At the r²SCAN level, Hf3PN (Cmcm) shows a compression modulus of 194 GPa.
At the r²SCAN level, the (2 1 0) cubic Ta3Sn surface (Pm-3n) shows an electron work function of 4.32 eV.
According to r2SCAN+rVV10, rhombohedral EuCd2I6 (R-3m) (remark: the magnetic order is undecided) has a net magnetization of 0.78 μ_B/atom.
At the r²SCAN level, Al2SnO5 (Pbam) (temperature: 300, grain: 20) shows a lattice thermal conductivity along the c axis at 300 K (BTE, r2SCAN) of 32.92 W/(m K).
According to r²SCAN, monoclinic ScZrRu (C2/m) has an average interband dielectric loss factor ε″ over the 800–2500 nm band of 41.
At the r2SCAN+U level, olivine CoPO4 (at 600 K) shows a frequency at 50% cumulative lattice thermal conductivity for 100 nm grains of 87 cm⁻¹ and a frequency at 90% cumulative lattice thermal conductivity for 100 nm grains of 239 cm⁻¹.
According to HSE, the (0 0 1) tetragonal FePt2 surface (I41/amd) (5.7 Å film) has an electron work function of 5.12 eV.
According to HSE, rhombohedral ZnInNS (R3m) (remark: or more) has a min[E_CB2(k) − E_CB1(k)] for k near the CBM (HSE06) of 3 eV.
According to r²SCAN, orthorhombic TlBaVO4 (Pnma) has a compression modulus of 53 GPa.
According to r2SCAN+U, normal spinel MnGa2O4 has an asymmetry parameter η of the O EFG tensor of 0.00, a magnitude of C_Q(O) of 0.875 MHz and a maximum oxygen nuclear quadrupole resonance (NQR) frequency of 0.263 MHz.
According to r2SCAN + SOC, cubic TaWFe4 (F-43m) has a Ta orbital moment for magnetization along the a axis of 0.008 μB, a W orbital moment for magnetization along the a axis of -0.073 μB and a Fe orbital moment for magnetization along the a axis of 0.060 μB.
At the r2SCAN+U+rVV10 level, triclinic MgCo5MnO12 (P1) shows a calculated E_gap of 1.52 eV.
At the r2SCAN+rVV10 level, orthorhombic RbHgPuS3 (Cmcm) shows an effective mass of holes in the c direction of 1.5 mₑ and a m_h* (∥ a) of 5.3 mₑ.
At the HSE06 + SOC level, CB electrons in monoclinic AgGeNbO5 (C2/c) shows a 600 K Seebeck coefficient when doped to 1e+18 carriers per cubic centimeter of -652 μV/K, a 600 K Seebeck coefficient when doped to 1e+19 carriers per cubic centimeter of -455 μV/K, a 600 K Seebeck coefficient when doped to 1e+20 carriers per cubic centimeter of -267 μV/K and a 600 K Seebeck coefficient when doped to 1e+21 carriers per cubic centimeter of -119 μV/K.
According to r2SCAN+rVV10 with HSE06 band edges, a MoP2 (010) (Cmc21) contact to AlN (10-10) (P63mc) (remark: this method failed a lab check: a barrier's change between two metals on one substrate) has an n-SBH of 1.69 eV and a p-SBH of 3.96 eV.
Experimentally, MgZnO2 (alloy, P63mc) has a band gap of 4.5 eV (film). At the r2SCAN-L level, tetragonal MgZnO2 (I-42d) (+0.75% biaxial strain in the (001) plane) shows a calculated direct band gap of 2.204 eV.
According to r²SCAN, tetragonal PaPd6In (P4/mmm) has an average interband dielectric loss factor ε″ over the 800–2500 nm band of 28.
According to r2SCAN with HSE06's shift, amorphous Al51Ge28Zr21 oxide (remark: a learned potential made the glass) has a calculated Tauc gap energy E_T of 5.202 eV and an index of refraction (n) for 633 nm light of 1.815.
At the r²SCAN level, URu3B2 (P6/mmm) shows a DOS at the Fermi level of 0.54 per eV per atom.
At the r2SCAN+rVV10 level, bismuth replacing phosphorus (site 1 of 2) in rhombohedral Al5P2As2Sb (R3m) (1 in 8) shows a calculated largest eigenvalue gap in the neighborhood of the Fermi level of 0.474 eV and a calculated E_LUMO − E_HOMO of 0.474 eV.
At the r2SCAN+U level, tetragonal MnV2O4 (I41/a) shows an opposite-spin valence band edge below the VBM of 0.77 eV and a CBM offset between the two spin channels of 0.38 eV.
At the r2SCAN+U level, cubic Cs2CaPuCl6 (Fm-3m) shows a convex hull distance ΔE_hull of 6 meV/atom and a ρ_calc of 3.74 g/cc.
At the r2SCAN+U level, SrMnAsF (P4/nmm) shows a mean atomic volume of 19.9 A^3/atom.
According to r2SCAN with HSE06 band edges, a selenium-on-germanium antisite in tetragonal Ag2BeGeSe4 (I-4) (remark: further charges may be stable) has an emission bandwidth at 300 K for hole capture by a center of charge -1 of 0.37 eV.
According to GGA-PBEsol, BaCu2GeS4 (P3121) (at 2 GPa) (remark: doubtful) has a mean clamped-ion dielectric constant of 8.377 and a static refractive index n(0) averaged over directions of 2.894.
According to r²SCAN, orthorhombic ErZn3 (Pnma) has a mean atomic volume of 17.5 A^3/atom.
At the HSE level, a pair made of silver replacing cadmium and arsenic replacing tellurium in zinc-blende CdTe (remark: the host may rearrange around As_Te(+1)) shows a pair binding energy (E_F at the VBM, positive if bound) of 0.89 eV.
At the r²SCAN level, the 119Sn Mössbauer spectrum of Gd5Sn3O (I4/mcm) shows an average isomer shift relative to CaSnO3 or SnO2 of 1.80 mm/s.
According to r2SCAN+rVV10, amorphous SiLaON (30.8 at.% Si, 8.7 at.% La, 32.1 at.% O and 28.4 at.% N) (remark: a learned potential made the glass) has a harmonic heat capacity at 100 K of 0.182 kJ/(kg K), a harmonic heat capacity at 150 K of 0.287 kJ/(kg K), a harmonic heat capacity at 200 K of 0.377 kJ/(kg K), a harmonic heat capacity at 250 K of 0.453 kJ/(kg K), a harmonic heat capacity at 300 K of 0.517 kJ/(kg K) and a harmonic heat capacity at 400 K of 0.610 kJ/(kg K).
According to r2SCAN+rVV10, amorphous Sn57In20Ga14Zn9 oxide (remark: a learned potential made the glass) has an average BEC of Ga of 3.10 e, an average BEC of In of 3.39 e, an average BEC of O of -2.09 e, an average BEC of Sn of 4.09 e and an average BEC of Zn of 2.20 e.
At the r²SCAN level, the (1 1 0) monoclinic Pd5Ge surface (C2/m) (4.4 Å film) shows a surface energy of 1.44 J/m2.
According to mBEEF, trigonal Ga3AlPAs3 (P3m1) (+2% biaxial strain in the (0001) plane) has an E_strain of 11.71 meV/atom and a direction-averaged in-plane stress σ_ip (positive for tension) of 4.039 GPa.